Simulation summary

Within DFT-r2SCAN, NaAlSi2O6 jadeite is found to have a Cv (T = 50 K) of 11 J/(mol K), a Cv (T = 100 K) of 48 J/(mol K), a Cv (T = 200 K) of 116 J/(mol K), a Cv (T = 298 K) of 159 J/(mol K), a Cv (T = 600 K) of 216 J/(mol K) and a Cv (T = 1000 K) of 236 J/(mol K). Experimentally, NaAlSi2O6 (C2/c) has a heat capacity of 159.9 J/(mol K) (298.15 K, evaluated compilation).
Within DFT-r2SCAN, ordered In0.5Ga1.5O3 (P-1, no. 2) is found to have a Cv (T = 50 K) of 12.0 J/(mol K), a Cv (T = 100 K) of 36.5 J/(mol K), a Cv (T = 200 K) of 72.5 J/(mol K), a Cv (T = 298 K) of 93.0 J/(mol K), a Cv (T = 600 K) of 114.5 J/(mol K) and a Cv (T = 1000 K) of 121.0 J/(mol K).
Within DFT-r2SCAN, U2SiO8·2H2O (Fddd, no. 70) is found to have a Cv (T = 50 K) of 56 J/(mol K), a Cv (T = 100 K) of 128 J/(mol K), a Cv (T = 200 K) of 221 J/(mol K), a Cv (T = 298 K) of 275 J/(mol K), a Cv (T = 600 K) of 345 J/(mol K) and a Cv (T = 1000 K) of 377 J/(mol K).
Within DFT-r2SCAN, the barium hafnium ruthenium oxide Ba4HfRu3O12 (R-3m, no. 166) is found to have a Cv (T = 50 K) of 92 J/(mol K), a Cv (T = 100 K) of 200 J/(mol K), a Cv (T = 200 K) of 338 J/(mol K), a Cv (T = 298 K) of 406 J/(mol K), a Cv (T = 600 K) of 470 J/(mol K) and a Cv (T = 1000 K) of 488 J/(mol K).
Li2SeO4·H2O (P21, no. 4) was studied in DFT-r2SCAN, where its Cv (T = 50 K) equals 30 J/(mol K), its Cv (T = 100 K) equals 65 J/(mol K), its Cv (T = 200 K) equals 122 J/(mol K), its Cv (T = 298 K) equals 158 J/(mol K), its Cv (T = 600 K) equals 205 J/(mol K) and its Cv (T = 1000 K) equals 223 J/(mol K).
Within DFT-r2SCAN, LuCuO2 (R-3m) is found to have a Cv (T = 50 K) of 23.2 J/(mol K), a Cv (T = 100 K) of 42.8 J/(mol K), a Cv (T = 200 K) of 68.0 J/(mol K), a Cv (T = 298 K) of 81.2 J/(mol K), a Cv (T = 600 K) of 94.0 J/(mol K) and a Cv (T = 1000 K) of 97.6 J/(mol K).
Within DFT-r2SCAN, Sc2Al intermetallic (P63/mmc, no. 194) is found to have a Cv (T = 50 K) of 15.6 J/(mol K), a Cv (T = 100 K) of 42.0 J/(mol K), a Cv (T = 200 K) of 63.3 J/(mol K), a Cv (T = 298 K) of 69.3 J/(mol K), a Cv (T = 600 K) of 73.5 J/(mol K) and a Cv (T = 1000 K) of 74.4 J/(mol K).
Within r2SCAN+U, the zinc manganese oxide Zn4MnO5 (P3m1, no. 156) is found to have a Cv (T = 50 K) of 41 J/(mol K), a Cv (T = 100 K) of 92 J/(mol K), a Cv (T = 200 K) of 163 J/(mol K), a Cv (T = 298 K) of 200 J/(mol K), a Cv (T = 600 K) of 235 J/(mol K) and a Cv (T = 1000 K) of 244 J/(mol K).
the sodium rhenium oxide Na2ReO3 (P63/mcm, no. 193) was studied in DFT-r2SCAN, where its Cv (T = 50 K) equals 21.6 J/(mol K), its Cv (T = 100 K) equals 60.6 J/(mol K), its Cv (T = 200 K) equals 102.6 J/(mol K), its Cv (T = 298 K) equals 120.6 J/(mol K), its Cv (T = 600 K) equals 139.8 J/(mol K) and its Cv (T = 1000 K) equals 145.8 J/(mol K).
Within DFT-r2SCAN, the strontium calcium nitride SrCa2N2 (P-3m1, no. 164) is found to have a Cv (T = 50 K) of 25.5 J/(mol K), a Cv (T = 100 K) of 58.5 J/(mol K), a Cv (T = 200 K) of 95.5 J/(mol K), a Cv (T = 298 K) of 109.5 J/(mol K), a Cv (T = 600 K) of 120.5 J/(mol K) and a Cv (T = 1000 K) of 123.0 J/(mol K).
Within DFT-r2SCAN, La3In5O12 (Ia-3d) is found to have a Cv (T = 50 K) of 84 J/(mol K), a Cv (T = 100 K) of 198 J/(mol K), a Cv (T = 200 K) of 342 J/(mol K), a Cv (T = 298 K) of 410 J/(mol K), a Cv (T = 600 K) of 472 J/(mol K) and a Cv (T = 1000 K) of 488 J/(mol K).
Within DFT-r2SCAN, BaSrNF (R3m, no. 160) is found to have a Cv (T = 50 K) of 30.4 J/(mol K), a Cv (T = 100 K) of 62.4 J/(mol K), a Cv (T = 200 K) of 85.2 J/(mol K), a Cv (T = 298 K) of 92.4 J/(mol K), a Cv (T = 600 K) of 98.0 J/(mol K) and a Cv (T = 1000 K) of 99.2 J/(mol K).
Within DFT-r2SCAN, the potassium lithium oxide KLiO (Cmce, no. 64) is found to have a Cv (T = 50 K) of 14.7 J/(mol K), a Cv (T = 100 K) of 31.2 J/(mol K), a Cv (T = 200 K) of 50.7 J/(mol K), a Cv (T = 298 K) of 60.6 J/(mol K), a Cv (T = 600 K) of 70.5 J/(mol K) and a Cv (T = 1000 K) of 73.2 J/(mol K).
vacancy-ordered double perovskite Cs2SnCl6 was studied in r2SCAN+rVV10, where its Cv (T = 50 K) equals 97.2 J/(mol K), its Cv (T = 100 K) equals 158.4 J/(mol K), its Cv (T = 200 K) equals 201.6 J/(mol K), its Cv (T = 298 K) equals 213.3 J/(mol K), its Cv (T = 600 K) equals 221.4 J/(mol K) and its Cv (T = 1000 K) equals 223.2 J/(mol K).
Within DFT-r2SCAN, C54 TiGe2 is found to have a Cv (T = 50 K) of 15.9 J/(mol K), a Cv (T = 100 K) of 43.2 J/(mol K), a Cv (T = 200 K) of 63.9 J/(mol K), a Cv (T = 298 K) of 69.6 J/(mol K), a Cv (T = 600 K) of 73.5 J/(mol K) and a Cv (T = 1000 K) of 74.4 J/(mol K).
the platinum gallium oxide Pt3GaO8 (R-3m, no. 166) was studied in r2SCAN+rVV10, where its Cv (T = 50 K) equals 34 J/(mol K), its Cv (T = 100 K) equals 76 J/(mol K), its Cv (T = 200 K) equals 161 J/(mol K), its Cv (T = 298 K) equals 216 J/(mol K), its Cv (T = 600 K) equals 274 J/(mol K) and its Cv (T = 1000 K) equals 289 J/(mol K).
zinc-blende HgSe (F-43m, no. 216) was studied in r2SCAN+rVV10, where its Cv (T = 50 K) equals 27.0 J/(mol K), its Cv (T = 100 K) equals 40.2 J/(mol K), its Cv (T = 200 K) equals 47.0 J/(mol K), its Cv (T = 298 K) equals 48.6 J/(mol K), its Cv (T = 600 K) equals 49.6 J/(mol K) and its Cv (T = 1000 K) equals 49.8 J/(mol K). Experiment gives it a heat capacity of 49.8 J/(mol K) (300 K).
HfP2O6F2 (P-3m1, no. 164) was studied in r2SCAN+rVV10, where its Cv (T = 50 K) equals 38 J/(mol K), its Cv (T = 100 K) equals 85 J/(mol K), its Cv (T = 200 K) equals 145 J/(mol K), its Cv (T = 298 K) equals 182 J/(mol K), its Cv (T = 600 K) equals 235 J/(mol K) and its Cv (T = 1000 K) equals 258 J/(mol K).
Cs2KMn(CN)6 (P21/c, no. 14) was studied in DFT-r2SCAN, where its Cv (T = 50 K) equals 117 J/(mol K), its Cv (T = 100 K) equals 186 J/(mol K), its Cv (T = 200 K) equals 269 J/(mol K), its Cv (T = 298 K) equals 306 J/(mol K), its Cv (T = 600 K) equals 344 J/(mol K) and its Cv (T = 1000 K) equals 368 J/(mol K).
Zr5Ga3 intermetallic (P63/mcm, no. 193) was studied in DFT-r2SCAN, where its Cv (T = 50 K) equals 61.6 J/(mol K), its Cv (T = 100 K) equals 136.0 J/(mol K), its Cv (T = 200 K) equals 180.0 J/(mol K), its Cv (T = 298 K) equals 190.4 J/(mol K), its Cv (T = 600 K) equals 196.8 J/(mol K) and its Cv (T = 1000 K) equals 198.4 J/(mol K).
AsO2 (P-1, no. 2) was studied in r2SCAN+rVV10, where its Cv (T = 50 K) equals 8.7 J/(mol K), its Cv (T = 100 K) equals 21.3 J/(mol K), its Cv (T = 200 K) equals 40.8 J/(mol K), its Cv (T = 298 K) equals 53.1 J/(mol K), its Cv (T = 600 K) equals 67.5 J/(mol K) and its Cv (T = 1000 K) equals 72.0 J/(mol K).
Within r2SCAN+U, the titanium vanadium oxide TiVO3 (R3c, no. 161) is found to have a Cv (T = 50 K) of 6.0 J/(mol K), a Cv (T = 100 K) of 29.0 J/(mol K), a Cv (T = 200 K) of 72.0 J/(mol K), a Cv (T = 298 K) of 94.5 J/(mol K), a Cv (T = 600 K) of 115.5 J/(mol K) and a Cv (T = 1000 K) of 121.5 J/(mol K).
Within DFT-r2SCAN, monoclinic Nb6C5 is found to have a Cv (T = 50 K) of 20 J/(mol K), a Cv (T = 100 K) of 79 J/(mol K), a Cv (T = 200 K) of 157 J/(mol K), a Cv (T = 298 K) of 202 J/(mol K), a Cv (T = 600 K) of 252 J/(mol K) and a Cv (T = 1000 K) of 266 J/(mol K).
Within r2SCAN+U, FeSbO2F2 (C2/c, no. 15) is found to have a Cv (T = 50 K) of 19.8 J/(mol K), a Cv (T = 100 K) of 55.2 J/(mol K), a Cv (T = 200 K) of 100.8 J/(mol K), a Cv (T = 298 K) of 121.8 J/(mol K), a Cv (T = 600 K) of 141.6 J/(mol K) and a Cv (T = 1000 K) of 146.4 J/(mol K).